Calculated properties

| Formula | Symmetry | Case | Method | Result | measured |
|---|---|---|---|---|---|
| Li₂PtIn | F4̄3m | - | DFT-r2SCAN | electron-phonon resistivity at 300 K 9 uOhm cm | - |
| La4OsI4 | C2/c | - | DFT-r2SCAN | theoretical density 5.97 g/cm³; energy relative to competing phases 65 meV per atom; cohesive energy (E_coh) 4.41 eV atom⁻¹ | - |
| Ba₂N | R3̄m | - | DFT-PBEsol | bulk resistivity × MFP, basal plane 21.72 10⁻¹⁶ Ω m²; out-of-plane (c-axis) ρλ product 84.17 10⁻¹⁶ Ω m² | - |
| diamond-cubic Ge | Fd-3m | at 1.5 GPa | DFT-PBEsol | incompressibility 75 GPa | Ge (diamond, Fd-3m) at ambient pressure: bulk modulus = 75 GPa (single crystal, adiabatic) |
| chalcopyrite-type NaPN₂ | - | - | DFT-r2SCAN | average volume per atom 11 Å3/atom | volume = 10.78 Å³/atom (diffraction) |
| SrSnS₃ | Pnma | - | DFT-PBE | computed VBM–CBM gap 0.8 eV | - |
| LiSrP | P6₃/mmc | - | r²SCAN, of the electrons alone, at long wavelengths | Δn 0.239; n 2.641 | - |
| TaWOs₆ | P6₃/mmc | - | DFT-PBE | theoretical density 20.94 g/cm³; energy relative to competing phases 19 meV per atom; cohesive energy (E_coh) 8.45 eV atom⁻¹; electronic DOS g(EF) 0.92 per eV per atom | - |
| LaGaBr | P-3m1 | - | r²SCAN+rVV10 | enthalpy of formation -1.5 eV atom⁻¹ | - |
| L12 TiPd₃ | - | - | DFT-PBEsol | λ 0.067; electron mean free path (EMFP) at 300 K 43.47 nm | - |
| ordered BeIn₀.₇₅Al₁.₂₅S₄ | P1 | - | DFT-r2SCAN | average volume per atom 21 Å3/atom | - |
| tetragonal BaSnF₄ | - | - | optB86b-vdW | theoretical density 5.35 g/cm³; energy relative to competing phases -29 meV per atom | density = 5.15 g/cm³ (tetragonal, X-ray density) |
| ZnO | F-43m | - | GW (G0W0@PBEsol) | computed VBM–CBM gap 1.8 eV | band gap = 3.27 eV (zinc blende) |
| Ga₂AlAs₃ | I4̄m2 | - | RPBE | harmonic average of the effective mass of holes over crystal directions 0.095 m0 | - |
| HgH₂ | P4₂/mnm | - | DFT-PBEsol | theoretical density 7.695 g/cm³; mean distance to the closest neighbouring atom 1.678 Å; lattice parameter a 5.110 Å; lattice parameter c 3.348 Å; average of the 6 shortest interatomic distances from the Hg site 2.266 Å | - |
| AlB2-type TiB₂ | P6/mmm | +2.4% uniaxial strain along [1-100] | PET-MAD-S 1.6 (machine-learned potential) | lowest ω_opt(Γ) (< 0 if imaginary) 463.8 cm-1 | - |
| ScZrTe₄I | Pmm2 | - | r²SCAN+rVV10 | width of the photon-energy range with indefinite permittivity 0.00 eV; chroma 7; CIELAB lightness 64; CIE a* 3; b* -6; α_sol (flat surface) 64 % | - |
| Tl₂PbGeSe₄ | I4̄2m | - | r²SCANh | computed direct band gap 1.72 eV; theoretical density 7.10 g/cm³ | - |
| PbO | P4/nmm | two-dimensional (2D) nanosheet, 4 layers | DFT (LDA) | cleavage energy 0.3 J m⁻² | - |
| Ti₂AlC MAX phase | - | at 5 GPa | DFT-PBE | average volume per atom 14 Å3/atom | - |
| PtCdSn | F4̄3m | - | BEEF-vdW | magnetization M 0.0 μ_B/atom | - |
| SrCaMnP₂ | Cc | - | DFT-r2SCAN | magnetization M 0.0 μ_B/atom | - |
| CrB-type NiB | - | - | DFT-r2SCAN | signed spin polarisation of the current (majority +, minority −) 0.0 %; minimum directional plasma frequency 4.30 eV; largest principal plasma frequency 5.72 eV; product of bulk resistivity and electron mean free path 10.9 10⁻¹⁶ Ω m²; ρ0λ along the optimal transport axis 8.7 10⁻¹⁶ Ω m²; ρ × λ (worst-case axis) 14.3 10⁻¹⁶ Ω m² | - |
| InAlPAs | Pmm2 | -0.5% biaxial strain in the (001) plane | DFT-PBEsol | harmonic average of the effective mass of holes over crystal directions 0.177 m0; GH 35.01 GPa; polycrystalline Young's modulus (Hill) 90.28 GPa; energy relative to the unstrained structure 0.394 meV per atom; direction-averaged in-plane stress σip (positive for tension) -0.494 GPa | - |